Computed values

DFT (r2SCAN) predicts that the (110) surface of Sr2MnNbO6 (I4/m) (ending in O over MnNbO2) has an electron work function of 4.15 eV.
DSH gives Mg1 Te1 (F-43m) a calculated band gap E$_{g}$ of 3.71 eV. Experimentally, it has a band gap of 3.6 eV.
r2SCAN+rVV10 predicts that Bi1 Nb1 Sb2 Te6 (P3) (remark: the magnetic order is undecided) has a net magnetic moment μ of 0.02 μB per atom.
DFT (r2SCAN) predicts that Au2 Cu1 Mg2 Sc2 Zn1 (P-4m2) has a magnitude of C$_{Q}$(Mg) of 0.448 MHz, a highest Mg NQR frequency of 0.123 MHz, a copper electric field gradient (V$_{zz}$) of 0.15 ×10²¹ V/m², a quadrupole asymmetry parameter for copper of 0.00, a magnitude of C$_{Q}$(Cu) of 0.773 MHz and a highest Cu NQR frequency of 0.387 MHz.
r2SCAN+rVV10 predicts that Cs2AgAlSb2 (Ibam) has a shortest Al–Sb distance of 2.74 Å, a shortest Ag–Sb distance of 2.96 Å and a shortest Cs–Sb distance of 3.72 Å.
r2SCAN+rVV10 with HSE06 band edges gives the rhombohedral Ba$_{3}$As$_{2}$O$_{8}$ (01-12)/cubic GaAs (110) interface a VBO (film − the substrate) of -3.87 eV and a CBO (film − the substrate) of 1.10 eV.
r2SCAN with HSE06 band edges predicts that F on O's site in delafossite CuRhO2 (R-3m) (in the growth that favours it most) (remark: further charges may be stable) has a defect formation energy of the +1 charge state for E$_{F}$ at the valence band edge of 0.66 eV, a defect formation energy of the 0 charge state for E$_{F}$ at the valence band edge of 2.24 eV and a defect formation energy of the -1 charge state for E$_{F}$ at the valence band edge of 3.37 eV.
hybrid DFT (HSE06) gives Ag1 Bi1 S2 (R-3m) a calculated band gap E$_{g}$ of 1.11 eV. As measured, Ag1 Bi1 S2 (phase not stated) has a band gap of 0.9 eV (reflectivity).